Crystal & Space group & Functional & Remark & Result & experimental value \\
\hline
C$_{13}$H$_{13}$ClN$_{4}$O$_{7}$ & P$\bar{1}$, No. 2 & r2SCAN+rVV10 & - & calculated least direct gap 2.48 eV & - \\
NaGa$_{2}$(N$_{3}$)N$_{2}$ & Cmc2$_{1}$, No. 36 & DFT-HSE06 & - & calculated least direct gap 3.23 eV & - \\
Zn$_{2}$PCl & I$\bar{4}$2d, No. 122 & DFT-r2SCAN & - & calculated least direct gap 2.52 eV & - \\
Rb$_{2}$HgF$_{5}$ & C2/c, No. 15 & DFT-HSE06 & - & calculated least direct gap 1.51 eV; calculated band gap with spin-orbit coupling 1.53 eV & - \\
kesterite-type Cu$_{2}$ZnSnSe$_{4}$ & - & DFT-HSE06 & - & calculated least direct gap 0.81 eV; calculated band gap with spin-orbit coupling 0.73 eV & band gap 1.05 eV (kesterite, 300 K, direct), band gap 1.0 eV \\
RaEuCl4 & P4/mmm & DFT-HSE06 & - & calculated least direct gap 3.55 eV; calculated band gap with spin-orbit coupling 3.21 eV & - \\
SrNiZr$_{7}$O$_{16}$ & P1, No. 1 & r2SCAN0 & - & calculated least direct gap 5.97 eV; density 5.54 g/cm³; energy above competing phases 80 meV/atom & - \\
Cs2AgAuTe2 & P-6m2 & DFT-HSE06 & - & calculated least direct gap 0.24 eV; calculated band gap with spin-orbit coupling 0.10 eV; calculated least direct gap with spin-orbit coupling 0.10 eV & - \\
Mg$_{2}$Si$_{2}$AsP$_{3}$ & C2, No. 5 & DFT-HSE06 & - & calculated least direct gap 1.93 eV; calculated band gap with spin-orbit coupling 1.92 eV & - \\
SmYS$_{2}$Cl$_{2}$ & Pmm2, No. 25 & DFT-HSE06 & 4f levels left out & calculated least direct gap 3.76 eV & - \\
LiTlBe$_{2}$Cl$_{6}$ & C2/c, No. 15 & r2SCAN+rVV10 & - & calculated least direct gap 5.26 eV; calculated band gap with spin-orbit coupling 4.64 eV & - \\
Rb$_{3}$Mn$_{2}$O$_{8}$ & R$\bar{3}$m, No. 166 & DFT-HSE06 & - & calculated least direct gap 0.29 eV & - \\
KNaFeCl4 & P21 & DFT-HSE06 & - & calculated least direct gap 3.76 eV & - \\
Dy$_{3}$NTe$_{3}$ & P2$_{1}$/c, No. 14 & DFT-HSE06 & 4f levels left out & calculated least direct gap 1.75 eV; calculated band gap with spin-orbit coupling 1.54 eV; calculated least direct gap with spin-orbit coupling 1.57 eV & - \\
Rb$_{3}$Ca$_{2}$Br$_{2}$Cl$_{5}$ & I4/mmm, No. 139 & DFT-HSE06 & - & calculated least direct gap 5.92 eV; calculated band gap with spin-orbit coupling 5.76 eV; calculated least direct gap with spin-orbit coupling 5.76 eV & - \\
Rb$_{2}$AsI$_{5}$ & I4mm, No. 107 & DFT-HSE06 & - & calculated least direct gap 2.77 eV; calculated band gap with spin-orbit coupling 2.39 eV; calculated least direct gap with spin-orbit coupling 2.57 eV & - \\
Na$_{2}$YbNb$_{2}$O$_{7}$ & Imm2, No. 44 & DFT-HSE06 & - & calculated least direct gap 0.69 eV & - \\
Tl$_{3}$Ho$_{2}$BiTe$_{6}$ & C2/m, No. 12 & DFT-HSE06 & 4f levels left out & calculated least direct gap 1.30 eV & - \\
ZnZrF6 & R-3 & DFT-HSE06 & - & calculated least direct gap 8.66 eV; calculated band gap with spin-orbit coupling 8.49 eV & - \\
Ra$_{2}$LaAmO$_{6}$ & I4/m, No. 87 & DFT-HSE06 & - & calculated least direct gap 3.29 eV & - \\
TlAsSe2 & No. 14 & AM05 & - & calculated least direct gap 1.06 eV & - \\
BaSrCu$_{2}$O$_{4}$ & Amm2, No. 38 & DFT-HSE06 & - & calculated least direct gap 3.25 eV & - \\
Dy3TaO7 & C2221 & GW (G0W0@r2SCAN) & 4f levels left out & calculated least direct gap 6.00 eV; quasiparticle weight at valence top 0.77; quasiparticle weight at conduction bottom 0.81; calculated band gap with spin-orbit coupling 5.65 eV; calculated least direct gap with spin-orbit coupling 5.90 eV & - \\
Te3Se & P3m1 & DFT-HSE06 & - & calculated least direct gap 0.53 eV & - \\
NaNb$_{3}$O$_{8}$ & P2$_{1}$/m, No. 11 & r2SCANh & - & calculated least direct gap 4.02 eV; calculated band gap with spin-orbit coupling 3.65 eV; density 3.94 g/cm³; energy above competing phases 64 meV/atom & - \\
Na$_{2}$SrCeTe$_{4}$ & P2/m, No. 10 & DFT-HSE06 & - & calculated least direct gap 1.38 eV; calculated band gap with spin-orbit coupling 0.80 eV; calculated least direct gap with spin-orbit coupling 1.12 eV & - \\
CaMg$_{2}$N$_{2}$ & P$\bar{3}$m1, No. 164 & DFT-r2SCAN & - & calculated least direct gap 2.77 eV & band gap 3.2 eV (trigonal P-3m1, powder, 300 K, diffuse reflectance) \\
SrPb$_{4}$Se$_{5}$ & Immm, No. 71 & DFT-HSE06 & - & calculated least direct gap 1.35 eV; calculated band gap with spin-orbit coupling 0.68 eV; calculated least direct gap with spin-orbit coupling 0.68 eV & - \\
Na$_{2}$Ti$_{2}$As$_{2}$O & I4/mmm, No. 139 & r2SCANh & - & calculated least direct gap 0.70 eV & - \\
Ho$_{2}$Ge$_{2}$O$_{7}$ pyrogermanate & - & DFT-HSE06 & 4f levels left out & calculated least direct gap 5.77 eV & - \\
CsAg$_{2}$F$_{7}$ & C2/c, No. 15 & DFT-HSE06 & - & calculated least direct gap 3.09 eV; calculated band gap with spin-orbit coupling 3.03 eV & - \\
CoSc$_{6}$Se$_{5}$ & C2/m, No. 12 & DFT-HSE06 & - & calculated least direct gap 0.40 eV & - \\